formula & space group & system & theory & remark & result & expt. \\
\hline
ordered Mg0.75Cd0.125Zn0.125O & P4/mmm & oxygen vacancy (V_O), 2f site at (0, 0.5, 0), at the chemical potential limit giving the lowest defect formation energy & r2SCAN with HSE06 band edges & further charges may be stable & energy of formation for net charge +2 with the electron chemical potential at the VBM 0.10 eV; energy of formation for net charge +1 with the electron chemical potential at the VBM 0.75 eV; energy of formation for net charge 0 with the electron chemical potential at the VBM 1.64 eV & - \\
ZrPdSi & Pnma & - & r²SCAN & - & bare plasma frequency ωpl 1.05 eV; root-mean-square Fermi velocity 3.34 ×10⁵ m/s; resistivity–mean free path product (ρλ) 154 ×10⁻¹⁶ Ω m²; smallest principal plasma frequency 0.94 eV; largest principal value of ωp 1.24 eV; ρλ along the most favorable axis 117 ×10⁻¹⁶ Ω m² & - \\
SnGe2STe2 & Imm2 & - & PET-MAD-S 1.6 (machine-learned potential) & - & mean atomic volume 27.3 Å^3/atom & - \\
LaCrSe3 & Pnma & (100) surface, ending in Se over La, from the bulk band edges & HSE & - & E_vac − E_CBM 4.70 eV & - \\
Ca7SiN6 & Pbcn & - & HSE & - & calculated direct band gap 2.88 eV; calculated SOC-corrected band gap 2.88 eV & - \\
Re (0001) on top of InTaO4 (−111) & - & - & r2SCAN+rVV10 with HSE06 band edges & - & n-SBH 2.08 eV & - \\
Y3GaO6 & Cmc21 & - & r²SCAN & - & density 5.42 g/cm³; E_hull (compound itself excluded from the hull) 1 meV atom⁻¹; cohesive energy (E_coh) 6.67 eV per atom & - \\
alpha-Ta2C & - & - & r2SCAN, at 300 K with vibrations & - & V(300 K) from r2SCAN with phonon contributions 13.89 Å^3/atom & volume 13.77 Å³/atom (293 K, diffraction) \\
WTeSe & C2/m & - & r2SCAN+rVV10 & - & 46 component of the elastic stiffness tensor in Voigt notation -24.9 GPa & - \\
ZrCl & P-3m1 & - & r2SCAN+rVV10 & - & layer thickness d (between outermost atomic centres) 6.10 Å; layer strain upon isolation from the bulk 0.0 %; center-to-center distance between adjacent layers in the bulk 9.19 Å; shortest interlayer contact 3.64 Å & - \\
MgPd8In2 & C2/m & - & r²SCAN & - & electron occupation of the 4d subshell per palladium atom 9.4; normalized first moment of the occupied Pd 4d projected density of states about EF -2.63 eV; electron occupation of the 5s subshell per indium atom 1.1; normalized first moment of the occupied In 5s projected density of states about EF -6.40 eV; electron occupation of the 5p subshell per indium atom 2.0; normalized first moment of the occupied In 5p projected density of states about EF -3.74 eV & - \\
Ba2PdScO6 & Fm-3m & - & r²SCAN & - & color coordinate L* 54; CIE a* -1; CIELAB b* -7; metric chroma C*ab 7 & - \\